* layered alpha-lithium aluminate, at a pressure of 3 GPa: DFT (PBEsol) lowest optical phonon at the zone centre (negative if imaginary) 269.9 cm⁻¹, mean lattice thermal conductivity at 300 K 27.20 W/(m K), lattice thermal conductivity across the c axis at 300 K 35.15 W/(m K), lattice thermal conductivity along the c axis at 300 K 11.31 W/(m K), mean lattice thermal conductivity at 300 K with a single isotope of each element 28.47 W/(m K) [expt.: LiAlO2 (P41212) at ambient pressure: thermal conductivity 13.5 W/(m K) (300 K, experimental value quoted from Ortiz et al.)]
* cuprous oxide (Cu2O) (Pn-3m, no. 224), at a pressure of 4 GPa: DFT (PBEsol) lowest optical phonon at the zone centre (negative if imaginary) 60.67 cm⁻¹
* rosiaite-type lead metaantimonate, at a pressure of 3 GPa: DFT (PBEsol) lowest optical phonon at the zone centre (negative if imaginary) 87.48 cm⁻¹, mean lattice thermal conductivity at 300 K 7.015 W/(m K), lattice thermal conductivity across the c axis at 300 K 8.437 W/(m K), lattice thermal conductivity along the c axis at 300 K 4.171 W/(m K), mean lattice thermal conductivity at 300 K with a single isotope of each element 7.045 W/(m K)
* antifluorite magnesium stannide: MACE-MPA-0 (machine-learned potential) lowest optical phonon at the zone centre (negative if imaginary) 190.2 cm⁻¹
* Ca5OTe4 (I4/mmm, no. 139): SevenNet-l3i5 (machine-learned potential) lowest optical phonon at the zone centre (negative if imaginary) -191.9 cm⁻¹
* MgZnO2 (magnesium zinc oxide) (R-3m, no. 166): PET-OMAD-S (machine-learned potential) lowest optical phonon at the zone centre (negative if imaginary) 174.2 cm⁻¹, mean lattice thermal conductivity at 300 K 9.947 W/(m K), lattice thermal conductivity across the c axis at 300 K 10.52 W/(m K), lattice thermal conductivity along the c axis at 300 K 8.793 W/(m K), mean lattice thermal conductivity at 300 K with a single isotope of each element 10.18 W/(m K)
* AgSn (P-3m1): DFT-LDA lowest optical phonon at the zone centre (negative if imaginary) 15.75 cm⁻¹
* In4AlP4Sb (Cm, no. 8): DFT (PBE) lowest optical phonon at the zone centre (negative if imaginary) 40.32 cm⁻¹
* γ-titanium aluminide, at a pressure of 8 GPa: DFT-LDA lowest optical phonon at the zone centre (negative if imaginary) 295.9 cm⁻¹
* BaEuNi4P4 (C2/m): PET-OMat-S (machine-learned potential) lowest optical phonon at the zone centre (negative if imaginary) 53.89 cm⁻¹
* GaAl2As3 (gallium aluminum arsenide) (I-4m2, no. 119): DFT (PBEsol) lowest optical phonon at the zone centre (negative if imaginary) 77.02 cm⁻¹, mean lattice thermal conductivity at 300 K 35.56 W/(m K), lattice thermal conductivity across the c axis at 300 K 39.46 W/(m K), mean lattice thermal conductivity at 300 K with a single isotope of each element 35.87 W/(m K)
* TiTaW2 intermetallic (Cmm2, no. 35): r2SCAN meta-GGA lowest optical phonon at the zone centre (negative if imaginary) 71.60 cm⁻¹